Computed values

Within r2SCAN meta-GGA, trigonal RuSrSbO6 in P312 (at a temperature of 300 K) is found to have a median phonon group velocity (heat-carrying modes, minimum-κ direction) of 1.7 km/s and a median τ of heat-carrying phonons along the direction of lowest κ of 13 ps.

orthorhombic Mo7Nb8SbO32 in Fmmm (pH: 7) was studied in a Pourbaix diagram (r2SCAN+U, with tabulated energies of ions and oxides), where its Gibbs free energy relative to the stable Pourbaix phases at 1.23 V and pH 7 equals 0.46 eV/atom and its fraction of atoms, not counting oxygen and hydrogen, that pass into solution or the gas phase at pH 7 and a potential of 1.23 V equals 50 %.

tetragonal FeTlFr2O4 in I-4 was studied in HSE06 hybrid DFT, where its computed band gap E_g equals 2.58 eV.

Within HSE06 hybrid DFT, trigonal Sn2PbBa3O9 in P-3m1 is found to have a computed band gap E_g of 1.33 eV.

monoclinic AlGa2B2As5 in Cm was studied in MACE-MPA-0 (machine-learned potential), where its average volume per atom equals 19.4 Å³/atom.

trigonal Mg7PbS6Se2 in P3m1 was studied in PET-MAD-S 1.6 (machine-learned potential), where its E_f equals -1.45 eV/atom.

Within r2SCAN meta-GGA, tetragonal MgKP in P4/nmm (at a temperature of 300 K) is found to have an a-axis lattice thermal conductivity of a single 100 nm grain of 4.4 W/(m K), a lattice thermal conductivity along the b axis within a single 100 nm grain of 4.4 W/(m K) and a lattice thermal conductivity along the c axis within a single 100 nm grain of 1.5 W/(m K).

tetragonal GaZn3O4 in I-42m was studied in r2SCAN meta-GGA, where its main component V_zz of the EFG tensor at Ga equals -0.10 ×10²¹ V/m², its electric field gradient asymmetry η at the gallium nucleus equals 0.00, its abs(C_Q) for Ga equals 0.415 MHz, its highest nuclear quadrupole resonance frequency of gallium equals 0.207 MHz, its main component V_zz of the EFG tensor at O equals 2.80 ×10²¹ V/m² and its electric field gradient asymmetry η at the oxygen nucleus equals 0.11.

tetragonal BiCa2Ba2SbSe in I4mm was studied in r2SCAN and r2SCAN+rVV10, where its ε(0) equals 35.0.

Within r2SCAN meta-GGA, La2Mg4RuCu in Amm2 is found to have a 450 nm reflectance of 55 %, a 550 nm reflectance of 57 %, a 633 nm reflectance of 59 % and a 650 nm reflectance of 59 %.

BN(110) (F-43m) covered by XeF4(100) (P21/c) was studied in r2SCAN+rVV10, where its work of separation per unit area equals 1.60 J m⁻², its shortest interfacial contact distance equals 1.33 Å and its interfacial dipole equals 1.49 eV.

Within DFT (PBEsol), the (010) surface of SrMgSn in Pnma (9.7 Å film) is found to have a γ_surf of 0.82 J m⁻².

Within r2SCAN meta-GGA, tetragonal Al6PdSr in P4/mmm is found to have an interband imaginary permittivity ε″ at 0.5 eV of 38, an interband imaginary permittivity ε″ at 0.75 eV of 30, an interband imaginary permittivity ε″ at 1 eV of 32, an interband imaginary permittivity ε″ at 1.25 eV of 27, an interband imaginary permittivity ε″ at 1.5 eV of 20 and an interband imaginary permittivity ε″ at 2 eV of 20.

Within r2SCAN meta-GGA, ScZnIn in P63mc is found to have a per-atom electron population of the occupied Sc(3d) states of 2.0, a centroid of the occupied Sc 3d PDOS (E_F = 0) of -1.68 eV, a per-atom electron population of the occupied Zn(3d) states of 9.9, a centroid of the occupied Zn 3d PDOS (E_F = 0) of -7.57 eV, a per-atom electron population of the occupied In(5s) states of 1.4 and a centroid of the occupied In 5s PDOS (E_F = 0) of -6.19 eV.

A neutral F interstitial (F_i) in trigonal La2H2Cl3I in P3m1 (32-site supercell, all Δμ = 0 relative to the elemental phases) was studied in rVV10, where its formation enthalpy equals -1.78 eV.

Within r2SCAN meta-GGA, monoclinic TiSnP2O8 in P21/m is found to have an average volume per atom of 13.4 Å³/atom.